Calculated properties

At the DFT (r2SCAN) level, Bi1 Dy2 Pb1 Pd3 (R3m, no. 160) shows a volume of 22.1 Å³ per atom.
According to hybrid DFT (HSE06), zinc-blende AlP (F-43m) (-1.5% biaxial strain in the (001) plane) has a theoretical smallest direct gap of 4.293 eV. In experiments on unstrained AlP (cubic, F-43m), the smallest direct gap is 3.6 eV (4.2 K, at Γ point).
At the DFT-PBEsol level, delafossite CuInO₂ (pressurized to 3 GPa) shows a lattice constant a of 3.276 Å, a lattice constant c of 17.28 Å, a density of 6.527 g/cm³, a mean distance to the nearest neighbour of 1.904 Å, a shortest distance from Cu to its first shell of neighbours of 1.816 Å and a longest distance from Cu to its first shell of neighbours of 1.816 Å. When CuInO2 (3-layer polytype, R-3m) at ambient pressure is measured, a = 3.29, c = 17.39 Å (powder).
According to MS2, rock-salt CaSe (Fm-3m) has a volume of 26.2 Å³ per atom.
At the DFT (r2SCAN) level, B4 Ba3 O17 Si4 (C2/c, no. 15) shows a volume of 12.3 Å³ per atom.
At the r2SCAN+rVV10 level, Sc2InN (P63/mmc) shows a share of sunlight that a flat surface absorbs of 48 %, a plasmonic quality −ε1/ε2 at 633 nm of 0.00 and a reflectance at 633 nm of 51 %.
According to hybrid DFT (HSE06), HgTi2N2Cl4 (C2/c) has a theoretical band gap of 1.59 eV.
According to r2SCAN+rVV10, Cs2 Ge1 N2 (C2/m, no. 12) (nonmagnetic calculation) has a bulk modulus of 32 GPa.
At the DFT-PBE level, antiperovskite Sc₃SnC shows a density of 4.74 g/cm³, an energy above competing phases of -199 meV/atom, a cohesive energy of 5.47 eV/atom and a states at Fermi level of 0.53 per eV per atom.
At the DFT (r2SCAN) level, CoNiSi2 (Pmn21) shows a density of states within about 0.4 eV of the Fermi level of 0.313 states/eV per atom.
According to DFT-PBEsol, Cd1 Hg1 S2 (P4̄m2, no. 115) has a density of 6.223 g/cm³, a mean distance to the nearest neighbour of 2.532 Å, a lattice constant a of 4.151 Å, a lattice constant c of 5.841 Å and a mean distance from the S site to its 4 nearest neighbours of 2.538 Å.
According to DFT (r2SCAN), Al1 N2 Y1 (P4/nmm, no. 129) has a density of 4.981 g/cm³, a mean distance to the nearest neighbour of 1.985 Å, a lattice constant a of 3.325 Å, a lattice constant c of 8.678 Å and a mean distance from the Y site to its 6 nearest neighbours of 2.366 Å.